Formula & Space group & System & Theory & Remark & Result & measured \\
\hline
chalcopyrite silver gallium diselenide & - & - & r²SCAN & - & atomic volume 25 Å³/atom & volume = 24.42 Å³/atom (diffraction) \\
orthorhombic ReMn & Pmc2_1 & - & PBEsol+DMFT at 600 K with a fixed double counting, paramagnetic & - & PM-state E_gap (DMFT) 0.0 eV; max. local √⟨m_z²⟩ (DMFT) 3.06 μB; max. long-lived local moment mz (DMFT, PM phase) 2.58 μB & - \\
monoclinic Ba3B6O11F2 & P2_1 & - & r²SCAN & - & incompressibility 93 GPa & - \\
tetragonal PbCd3S4 & I-42m & - & r²SCAN & - & ΔHf -0.7 eV/atom & - \\
trigonal MgRhBi2 & P-3m1 & - & r²SCAN & - & unscreened free-carrier plasma energy ħω_p 4.66 eV; minimum principal-axis bare plasma energy ħω_p,min 3.29 eV; lowest bulk plasmon energy 14.84 eV; −ε′/ε″ (633 nm) 0.37; solar absorptance of an opaque sample 39 %; visible transmittance T_vis at a film thickness of 10 nm 24 % & - \\
β-AlIn0.25Ga0.75O3/β-Al0.5Ga1.5O3 on β-Ga2O3(010) & - & - & a dielectric-dependent hybrid + spin-orbit coupling & this method failed a lab check: barrier for holes & hole barrier from β-AlIn0.25Ga0.75O3 into β-Al0.5Ga1.5O3 -0.142 eV & - \\
orthorhombic Ca3Ni3Cu & Cmcm & - & r²SCAN & - & closest Ni–Ni contact distance 2.37 Å; Ni–Cu nearest-neighbor distance 2.44 Å; Ca–Ni nearest-neighbor distance 2.82 Å & - \\
KAgY2F8 & Pmmm & - & r²SCAN & - & atomic volume 15 Å³/atom & - \\
tetragonal Hf3Ni4Sb4 & I-42m & conduction electrons & HSE06 + spin-orbit coupling & - & maximum S²σ/τ at 300 K 12 ×10¹⁰ W/(m K² s); maximum S²σ/τ at 600 K 35 ×10¹⁰ W/(m K² s); maximum S²σ/τ at 900 K 66 ×10¹⁰ W/(m K² s) & - \\
tetragonal Fe5Ir4 & I4/mmm & - & r²SCAN & - & solar absorptance of a flat surface 32 %; daylight transmittance at a film thickness of 10 nm 11 %; −ε′/ε″ (633 nm) 0.21; power reflection coefficient at 633 nm 67 %; avg. imaginary dielectric constant from band-to-band transitions (800–2500 nm) 72.4; mean absorption cross section per unit volume of a small sphere in water at wavelengths from 700 to 1350 nm 2.8 μm² per μm³ & - \\
trigonal TaSn4S6Se4 & P3m1 & As_S defect (site 6 of 6), site fraction 1/18 & r²SCAN+D3(BJ) & - & a 3.671 Å; c lattice constant 30.18 Å; average distance from the dopant site to its 3 nearest neighbors 2.665 Å; relative variation of the volume per atom -0.105 % & - \\
hexagonal CaIn2P2 & P6_3/mmc & - & derived from G₀W₀@HSE06 & - & Eg(G0W0) − Eg(HSE06) 0.24 eV & - \\
cubic Ti4CuNi7Al4 & P-43m & - & r²SCAN & - & D_calc 6.370 g/cm3; average nearest-neighbor distance ⟨dNN⟩ 2.529 Å; a 5.865 Å; average distance between Cu and its 8 nearest neighbours 2.555 Å; average distance between Ni and its 8 nearest neighbours 2.537 Å & - \\
orthorhombic CuTe2 (copper ditelluride) & Pnnm & - & HSE06 & - & calculated Eg 0.0 eV & CuTe2 (Pa-3): band gap = 0 eV (a metal, no gap) \\
diamond-cubic germanium & - & P_Ge-S_Ge complex & r²SCAN & - & binding energy Eb for P_Ge^{+1} + S_Ge^{0} → (P_Ge-S_Ge)^{+1} (energy released on pairing) 0.91 eV & - \\
2D heterostructure SnS2/GaGeTe & - & - & r²SCAN+rVV10 & unreliable, as it has next to no gap & interface binding energy 12.5 meV Å⁻²; van der Waals gap 3.65 Å; interfacial dipole 0.0532 eV & - \\
Ni5Pt6Ge & Immm & - & r²SCAN & - & ΔHf -0.2 eV/atom & - \\
tetragonal ordered Mg0.5Zn0.5Se & P-4m2 & Mg_i diffusion, ion charge: 2, path: the easiest that leads in all three directions & r²SCAN+rVV10 on a learned potential's paths & - & 3D migration barrier 0.85 eV & - \\
Sc0.492Y0.508N & Fm-3m & disordered solid solution & r²SCAN & - & ΔHf -2.0 eV/atom & - \\
rhombohedral CeUO4 & R-3m & - & r²SCAN+U & - & distance to the convex hull 0.0 meV atom⁻¹; D_calc 8.91 g/cm3 & - \\
iron ludwigite (Fe3O2(BO3)) & Pbam & - & r²SCAN+U & - & second-order elastic constant C44 31.6 GPa; second-order elastic constant C55 51.5 GPa; second-order elastic constant C66 86.2 GPa & - \\
monoclinic K2IrOs3O12 & C2 & - & HSE06 & - & largest sphere-integrated Os moment magnitude 0.83 μB; largest sphere-integrated Ir moment magnitude 0.24 μB; largest sphere-integrated O moment magnitude 0.11 μB & - \\
cubic VCrMnGa & F-43m & - & r²SCAN & - & V-3d N(EF) per eV per V atom 0.12; Cr-3d N(EF) per eV per Cr atom 0.20; Mn-3d N(EF) per eV per Mn atom 0.21; Ga-4s N(EF) per eV per Ga atom 0.007; Ga-4p N(EF) per eV per Ga atom 0.021 & - \\
trigonal HfTa3C2 & P3m1 & - & Meep, on r²SCAN & - & wire grid polarizer contrast ratio at 365 nm 30.9 dB; WGP transmission T (λ = 365 nm) 65 % & - \\